Calculated properties

* InNb$_{4}$Ti [Cmmm]: DFT-PBEsol atomic volume 17.8 A^3/atom
* MgSiF$_{6}$ [R$\bar{3}$]: DFT-HSE06 calculated energy gap 10.61 eV
* BaHCl [P4/nmm]: the Wannier-Mott model (on r2SCAN's masses and permittivity) exciton radius in the hydrogenic Wannier-Mott model 4.7 Å, Wannier-Mott exciton binding energy 0.444 eV
* SnZn$_{4}$KAs$_{2}$ [R$\bar{3}$m], wavelength: 633, thickness: 10: DFT-PBEsol minimum plasma frequency over polarization directions 0.34 eV, 633 nm reflectivity 38 %, plasmonic quality factor −ε$_{1}$/ε$_{2}$ at 633 nm 0.00, CIELAB lightness 68, colour coordinate a* 0.00, CIE 1976 colour parameter b* -5
* CoCsO$_{2}$ [Pnma], transition: Néel: r2SCAN+U fit to orders Weiss temperature θ from a fit to spin-configuration energies -1464 K, spin-wave bandwidth from exchange constants fitted to magnetic orderings 166 meV, magnon velocity v$_{m}$ by energy-mapping analysis 57.1 km/s
* Rb2GeF6 [P63mc]: DFT-HSE06 calculated energy gap 8.73 eV
* PtCu2 [I4/mmm]: DFT-r2SCAN resistivity–mean free path product in the basal plane 7.418 10⁻¹⁶ Ω m², out-of-plane (c-axis) ρλ product 10.33 10⁻¹⁶ Ω m²
* GaBP$_{2}$ [P$\bar{4}$m2]: DFT-PBEsol bulk modulus B$_{0}$ 117 GPa
* zincite (ZnO), applied [1$\bar{1}$00]–[0001] shear of +3.6%: DFT-PBE strain-induced change in total energy 1.850 meV atom⁻¹, shear stress component 1.323 GPa
* omega-phase Hf: DFT-r2SCAN bulk modulus B$_{0}$ 112 GPa [measured: Hf (P63/mmc): bulk modulus 109 GPa (300 K)]
* GaInN$_{2}$ [P$\bar{4}$m2], +2.4% strain along [001], no Poisson relaxation: GFN1-xTB (tight binding) strain-induced change in total energy 3.093 meV atom⁻¹, applied uniaxial stress (σ > 0 for tension) 2.756 GPa
* CoLaO$_{3}$ [R3m]: r2SCAN+U (remark: the magnetic order is undecided) maximum atomic magnetic moment μ$_{max}$ 1.93 μB, J$_{s}$ 0.33 T, absolute spin polarisation at the Fermi level 82 %, magnetic energy difference ΔE = E$_{other}$ − E$_{FM}$ (lowest-energy other order) 1 meV per magnetic atom [measured: CoLaO3 (phase not stated): saturation moment per atom 0.12 μB (10 K, tensile-strained epitaxial film on LSAT(110), magnetization curve)]
* RuKO$_{3}$ [Fd$\bar{3}$m]: a test of r2SCAN's magnetic order (no splitting calculated) HSE06-calculated average altermagnetic (AM) splitting of opposite-spin bands 0.000 eV
* Ga$_{2}$PdLi [Fm$\bar{3}$m]: revTPSS atomic volume 14.0 A^3/atom [measured: volume 13.87 Å³/atom (diffraction)]
* AlGaP$_{2}$ [P$\bar{4}$m2]: DFT-PBE E$_{f}$ -0.52 eV atom⁻¹
* Y3Ni [Cmcm]: DFT-r2SCAN solar absorptance α$_{s}$ (flat surface) 46 %, plasmonic quality factor −ε$_{1}$/ε$_{2}$ at 633 nm 0.00, 633 nm reflectivity 50 %, visible light transmission (VLT) at 10 nm film thickness 29 %, polarization contrast in reflectance at 633 nm 5 points, E$_{p}$,mid/E$_{p}$,max of the three principal plasma energies 0.76
* Mn4Co5Sn [R-3m]: DFT-PBE theoretical density 8.52 g cm⁻³, energy above the convex hull of competing phases 17 meV atom⁻¹, cohesive energy E$_{c}$ 4.41 eV atom⁻¹, density of states at the Fermi level 0.64 per eV per atom
* rock salt SrS [Fm$\bar{3}$m], biaxial ε$_{∥}$ = -0.75%, (001) plane: DFT-r2SCAN (remark: doubtful) CBM effective mass 0.41 m₀
* PdCs$_{2}$H$_{4}$ [P4$_{2}$/mnm]: r2SCAN+rVV10 theoretical density 3.79 g cm⁻³, energy above the convex hull of competing phases -23 meV atom⁻¹, cohesive energy E$_{c}$ 2.54 eV atom⁻¹
* B2 CdSr: DFT-r2SCAN (remark: doubtful: the differences between the cells may be largely numerical noise or rounding) polarization-averaged intraband plasma energy 5.184 eV, ρ × λ (directional average) 13.88 10⁻¹⁶ Ω m²
* ReScMgO$_{6}$ [P$\bar{1}$]: r2SCAN+rVV10 theoretical density 5.16 g cm⁻³, energy above the convex hull of competing phases 99 meV atom⁻¹, cohesive energy E$_{c}$ 6.03 eV atom⁻¹
* InCu2Sb [P-6m2]: DFT-r2SCAN electron-phonon resistivity at 300 K 7.9 μΩ·cm
* MgCs$_{2}$Ge$_{4}$ [P3m1]: DFT-r2SCAN E$_{f}$ -0.12 eV atom⁻¹
* hcp Cd [P63/mmc], -0.75% biaxial strain in the (10-10) plane: DFT-r2SCAN (remark: doubtful) DOS near E$_{F}$ (about ±0.2 eV) 0.211 states/eV per atom, strain-induced change in total energy 0.792 meV atom⁻¹